{"compound": "hexagonal Fe1 Pt2", "space_group": "P6̄2m", "method": "r²SCAN + SOC", "spin magnetisation [T]": 1.06}
{"compound": "Mn3Ni5", "space_group": "Cmmm", "method": "r²SCAN + SOC", "spin magnetisation [T]": 0.75}
{"compound": "rhombohedral chromium germanium tritelluride", "space_group": "R3̄", "expt.": "net moment = 0.6 μB/atom (roughly, at 2 K, by SQUID magnetometry, on a single crystal)", "method": "r²SCAN + SOC", "spin magnetisation [T]": 0.25}
{"compound": "MnCr2HfS6", "space_group": "R3", "method": "r²SCAN + SOC", "spin magnetisation [T]": 0.06}
{"compound": "tetragonal Al1 Mn2 Ni1", "space_group": "I4̄m2", "method": "r²SCAN + SOC", "spin magnetisation [T]": 0.20}
{"compound": "tetragonal Cr6 Fe1 Mn1", "space_group": "P4/mmm", "method": "r²SCAN + SOC", "spin magnetisation [T]": 0.12}
{"compound": "orthorhombic Cr1 Ru6 Sc5", "space_group": "Immm", "method": "r²SCAN + SOC", "spin magnetisation [T]": 0.08}
{"compound": "tetragonal Co2 Ni1 Ta1", "space_group": "I4̄m2", "method": "r²SCAN + SOC", "spin magnetisation [T]": 0.50}
{"compound": "CoNi5Rh2", "space_group": "Pbam", "method": "r²SCAN + SOC", "spin magnetisation [T]": 1.01}
{"compound": "tetragonal Eu1 Mg3 N4 Si1", "space_group": "I4₁/a", "method": "r²SCAN + SOC", "spin magnetisation [T]": 0.73}
{"compound": "cubic Co25 Ni4", "space_group": "I4̄3m", "method": "r²SCAN + SOC", "spin magnetisation [T]": 1.78}
{"compound": "tetragonal Fe1 Pd2 Sc3", "space_group": "P4/mmm", "method": "r²SCAN + SOC", "spin magnetisation [T]": 0.14}
{"compound": "tetragonal Mn1 Sc2 Si2 Ti1", "space_group": "P4̄m2", "method": "r²SCAN + SOC", "spin magnetisation [T]": 0.15}
{"compound": "tetragonal Co1 Fe4 V5", "space_group": "P4/mmm", "method": "r²SCAN + SOC", "spin magnetisation [T]": 0.07}
{"compound": "rhombohedral Cu1 Ni1 Pt2", "space_group": "R3̄m", "method": "r²SCAN + SOC", "spin magnetisation [T]": 0.26}
{"compound": "orthorhombic Ni1 Rh3", "space_group": "Pmmm", "method": "r²SCAN + SOC", "spin magnetisation [T]": 0.37}
{"compound": "monoclinic Ag1 Pd8 V2", "space_group": "C2/m", "method": "r²SCAN + SOC", "spin magnetisation [T]": 0.26}